DFT results

monoclinic Hf1 S2 Se2 Sn1 in #10, nanosheet, 4 ML / PET-OMAD-S+D3(BJ) (machine-learned potential) / energy of cleavage 0.61 J/m^2
monoclinic Cu1 O4 V2 in #12 / r2SCAN / theoretical density 5.12 g/cm³ / energy above the convex hull of competing phases 207 meV atom⁻¹ / energy of cohesion 5.57 eV/atom
trigonal ordered Ga₀.₅Al₀.₅As in #156 / HSE06 / theoretical direct gap E_g,dir 1.581 eV
rhombohedral Cl6 Cu2 Te1 in #148 / r2SCAN+rVV10 / magnetic moment 0.00 μB/atom
rutile ruthenium dioxide, (001) biaxial strain, ε = +3% / r2SCAN / volume per atom 10.8 Å³/atom; vs experimental value: unstrained RuO2 (P42/mnm): volume 10.45 Å³/atom (diffraction)
gahnite (zinc aluminate), +2.4% strain applied along the [001] axis / rigid-ion Morse (force field) / strain energy E_s 2.342 meV atom⁻¹ / applied uniaxial stress (σ > 0 for tension) 3.437 GPa
Zr3Po3Cl14 in P-1 / HSE06+D3 / volume per atom 28.5 Å³/atom
cubic In1 Li1 Sb1 in #216 / r2SCAN / formation energy -0.30 eV/atom
rhombohedral Br6 Cs3 Sb1 in #167 / r2SCAN+rVV10 / theoretical density 3.89 g/cm³ / energy above the convex hull of competing phases 28 meV atom⁻¹ / energy of cohesion 2.94 eV/atom
rhombohedral ordered In₀.₂₅Sc₀.₂₅Al₀.₅N in #166 / PBE / formation energy -0.90 eV/atom
C in Fd-3m, +0.8% biaxial strain in the (001) plane / PBEsol / volume per atom 5.7 Å³/atom; vs experimental value: unstrained C (Fd-3m): volume 5.67 Å³/atom (323 K, diffraction)
Sr2FeO4 in I4/mmm, double counting: following, kelvin: 600 / PBEsol+DMFT at 600 K / smaller of the magnetic-ion shares of the valence and conduction band edge states in DMFT, taken as 0 when no gap exists or a wide band sets it 0.0 %
B2 ScAg in Pm-3m, +1% uniaxial strain along [001] / PBE / volume per atom 20.3 Å³/atom; vs experimental value: unstrained ScAg (Pm-3m): volume 19.86 Å³/atom (diffraction)
monoclinic Au1 Cu1 H2 S2 in #13 / r2SCAN+D4 (remark: without LO-TO splitting) / top zone-centre optical mode 2496 1/cm
tetragonal B1 In1 N2 in #115 / mBJ / hole conductivity effective mass (directional harmonic mean) 0.492 mₑ
rhombohedral Cl3 K1 Sr1 in #148 / r2SCAN+rVV10 / theoretical density 2.35 g/cm³ / energy above the convex hull of competing phases 56 meV atom⁻¹ / energy of cohesion 3.99 eV/atom